Task: estimate the r2SCAN+rVV10 with HSE06 band edges result for a Ni dopant on a Ga site (Ni_{Ga}) in chalcopyrite-ordered In0.5Ga0.5As (optimal growth conditions for forming the defect).
Answer: formation energy (charge +2, Fermi level at VBM) 2.02 eV, formation energy (charge +1, Fermi level at VBM) 1.44 eV, formation energy (charge 0, Fermi level at VBM) 1.42 eV, formation energy (charge -1, Fermi level at VBM) 1.85 eV and formation energy (charge -2, Fermi level at VBM) 3.04 eV

Task: estimate the r2SCAN+rVV10 result for the TmOI (001)/Cu2CdSnS4 (001) interface.
Answer: interfacial work of separation 0.33 J m⁻², shortest film–substrate distance 3.30 Å and interface dipole potential step ΔV -0.43 eV

Task: estimate the r2SCAN result for Ti2CoRhAs2 (space group Pm).
Answer: electron band mass 3.30 m0

Q: What does r2SCAN+rVV10 give for the (11-28) surface plane of K2Ag (space group P63/mmc)?
A: The E_surf is 0.11 J m⁻².

Task: estimate the r2SCAN result for the (101) surface plane of CuAu-type NiPt (remark: on (101), O next to Ni and Pt, H to Pt).
Answer: DFT-r2SCAN energy of side-by-side H2O dissociation products -0.41 eV

In the lab, CuI (F-43m) shows a highest zone-centre phonon of 126 cm⁻¹ (300 K, inelastic neutron scattering).
Task: estimate the PBE0 result for γ-CuI (remark: without LO-TO splitting).
Answer: maximum zone-center phonon frequency (no LO-TO splitting) 123 cm-1

Task: estimate the r2SCAN result for Hf2NbAu (space group P4/mmm).
Answer: electric field gradient (EFG) V_zz at hafnium nuclei 8.09 ×10²¹ V/m², asymmetry parameter η of the Hf EFG tensor 0.00, magnitude of the Hf quadrupole coupling constant 659 MHz, Hf NQR frequency ν_NQR (highest line) 141 MHz, electric field gradient (EFG) V_zz at niobium nuclei 11.0 ×10²¹ V/m² and asymmetry parameter η of the Nb EFG tensor 0.00

Q: What does r2SCAN give for Ba6Ir2Au (space group P-31m)?
A: The Re(ε) at 633 nm is -0.14 and the absorptive part ε_2 of the complex permittivity for 633 nm light is 9.3.

Task: estimate the r2SCAN result for the (100) surface of Sr2NiNbO6 (space group Fm-3m).
Answer: E_surf 1.20 J m⁻²

Task: estimate the a learned potential result for CoCuAl3 (space group P3m1) (pair: Co Cu).
Answer: ML-potential energy change for the most favourable interchange of two atoms (ML-relaxed cells, not DFT-relaxed) 0.14 eV and machine-learned potential energy difference, lowest competing ordering minus the given structure, in cells relaxed by that potential and not by DFT (smallest cells, or any size if clearly below that structure) 4 meV per atom

Task: estimate the r2SCAN result for Co8MnS8 (space group Fm-3m).
Answer: net magnetic moment μ 0.12 μ_B/atom

Task: estimate the r2SCAN+rVV10 result for K2NaCdBr5 (space group Cmc21).
Answer: average Bader volume of K 21.7 Å3, average Bader volume of Na 9.8 Å3, average Bader volume of Cd 19.2 Å3 and average Bader volume of Br 40.1 Å3

Task: estimate the SevenNet-0 (machine-learned potential) result for Pb5Ge3O8 (space group I4mm).
Answer: formation enthalpy -1.17 eV atom⁻¹

When La2Hf2O7 (pyrochlore, Fd-3m) is measured, the highest zone-centre phonon is 755 cm⁻¹ (powder, highest Raman-active mode, F2g, Raman spectroscopy).
Task: estimate the MACE-MPA-0+D3(BJ) (machine-learned potential) result for La2Hf2O7 (space group C2/m) (remark: without LO-TO splitting).
Answer: maximum zone-center phonon frequency (no LO-TO splitting) 719 cm-1

Q: What does r2SCAN give for a single tantalum impurity atom in ScV2Al20 (space group Fd-3m) (remark: it replaces Al)?
A: The enthalpy of solution at saturation is 0.13 eV and the volume difference relative to the pure host is -2.7 Å³ per solute atom.

Q: What does r2SCAN give for Pt5CdSb (space group P4/mmm)?
A: The electric field gradient (EFG) V_zz at cadmium nuclei is 0.19 ×10²¹ V/m², the asymmetry parameter η of the Cd EFG tensor is 0.00, the electric field gradient (EFG) V_zz at antimony nuclei is -2.49 ×10²¹ V/m², the asymmetry parameter η of the Sb EFG tensor is 0.00, the magnitude of the Sb quadrupole coupling constant is 32.7 MHz and the Sb NQR frequency ν_NQR (highest line) is 9.82 MHz.

Task: estimate the r2SCAN+rVV10 result for CaAtCl (space group C2/m).
Answer: exfoliation energy (E_exf) 10.8 meV/Å^2, energy of exfoliation 58 meV per atom and ionisation energy I of the free-standing layer 6.42 eV

Task: estimate the HSE06 result for AgHF2 (space group P63/mmc) ((0001) biaxial strain, ε = +1.6%).
Answer: calculated band gap E_g 3.73 eV

Task: estimate the r2SCAN+rVV10 with HSE06 band edges result for a Se-site vacancy (V_{Se}) in ordered Bi2Se1.5S1.5 (space group Pmc21) (under growth conditions most conducive to the defect, on the 2a site at (0, 0.05, 0.71)) (remark: further charges may be stable).
Answer: defect formation energy E^f for a mid-gap Fermi level 0.29 eV

Q: What does r2SCAN+U give for GeVMoO6 (space group Pc) (remark: without LO-TO splitting)?
A: The maximum zone-center phonon frequency (no LO-TO splitting) is 790 cm-1.

Q: What does HSE06 give for Mg2Pt5Si (space group Pbam)?
A: The calculated band gap E_g is 0.00 eV.

Task: estimate the PBEsol+DMFT at 600 K with a fixed double counting result for CaNiN (space group P42/mmc) (double counting: fixed, bands: pbesol, kelvin: 600).
Answer: proportion of states on the magnetic ions at the poorer edge of the DMFT band gap, defined as 0 if the gap is absent or set by a broad band 0.00 %

Q: What does r2SCAN give for CdIn2TiO6 (space group R3)?
A: The electron band mass is 0.37 m0.

Task: estimate the r2SCAN+rVV10 result for amorphous (In2O3)0.528(Al2O3)0.324(ZnO)0.148 (remark: a learned potential made the glass).
Answer: material density 5.742 g/cm^3, Young modulus 120.661 GPa, avg. CN of cations 5.171, average bond length 2.043 Å and energy of formation ΔE_f -2.279 eV atom⁻¹